Computed values

r2SCAN+rVV10 run on Cs2Pu2HfSe6 (C2/m, monoclinic) finished: me* along b = 5.8 mₑ, effective electron mass in the a direction = 13 mₑ
r2SCAN+rVV10 run on CaAlCl5 (C2/c, monoclinic) finished: me* along b = 0.50 mₑ, effective mass of electrons normal to the (100) plane = 0.50 mₑ, electron effective mass along [001] = 0.62 mₑ
r2SCAN+rVV10 run on bismuth tellurobromide (BiTeBr) (P63mc, hexagonal) finished: electron eff. mass (ab plane) = 0.18 mₑ, electron effective mass along [001] = 0.84 mₑ; vs expt.: BiTeBr (P3m1): electron mass = 0.16 m_e (in the basal plane, Shubnikov-de Haas oscillations)
r2SCAN+rVV10 run on Sr2CaAl2As4 (C2/m, monoclinic) finished: me* along b = 0.12 mₑ, electron effective mass at 7° from the normal to the ab plane = 0.62 mₑ, me* (7° from [100]) = 1.5 mₑ
r2SCAN+U run on ordered MgW0.5Mo0.5O3 (P21/c, monoclinic) finished: me* along b = 1.2 mₑ, electron mass 14° off the [10−1] direction = 1.4 mₑ, electron mass 22° off the [101] direction = 3.4 mₑ
r2SCAN+rVV10 run on Rb2MnHf2Se6 (C2/m, monoclinic) finished: effective electron mass in the a direction = 0.51 mₑ, me* along b = 0.79 mₑ, me* (⊥ ab) = 2.8 mₑ
r2SCAN+rVV10 run on Na2CuMgBr5 (Cmc21, orthorhombic) finished: effective electron mass in the a direction = 0.29 mₑ, electron effective mass along [001] = 0.29 mₑ, me* along b = 0.32 mₑ
r2SCAN run on BaPbCd2F8 (I-4m2, tetragonal) finished: electron eff. mass (ab plane) = 2.9 mₑ, electron effective mass along [001] = 2.2 mₑ
r2SCAN+rVV10 run on MoO(P2O7) (C2/m) finished: me* along b = 0.46 mₑ, me* (19° from [001]) = 8.0 mₑ, conduction-band effective mass 19° off the bc-plane normal = 34 mₑ
r2SCAN run on Cs2RbCo(CN)6 (P21/c, monoclinic) finished: me* (4° from [100]) = 41 mₑ
r2SCAN+rVV10 run on NaPaBr4 (C2/m, monoclinic) finished: me* (10° from [001]) = 5.8 mₑ, me* along b = 9.8 mₑ, conduction-band effective mass 10° off the bc-plane normal = 16 mₑ
r2SCAN run on K2AgAcF8 (P-1) finished: me* (2° from [001]) = 16 mₑ
r2SCAN+U+rVV10 run on K2TlVCl6 (P-1, triclinic) finished: me* (4° from [100]) = 4.2 mₑ, effective mass of electrons (17° from the normal to the a–c plane) = 8.1 mₑ
r2SCAN+rVV10 run on C16H9ClO4 (P-1, triclinic) finished: effective mass of electrons (31° from the normal to the a–c plane) = 5.0 mₑ, electron mass 6° off the [01−1] direction = 8.7 mₑ, conduction-band effective mass 8° off the bc-plane normal = 21 mₑ
r2SCAN+rVV10 run on K5Pa3Se8 (R-3m, rhombohedral) finished: electron eff. mass (ab plane) = 8.8 mₑ, electron effective mass along [001] = 12 mₑ
r2SCAN run on SrGeV2O8 (C2/c, monoclinic) finished: me* along b = 1.8 mₑ, me* (5° from [001]) = 4.9 mₑ, conduction-band effective mass 5° off the bc-plane normal = 24 mₑ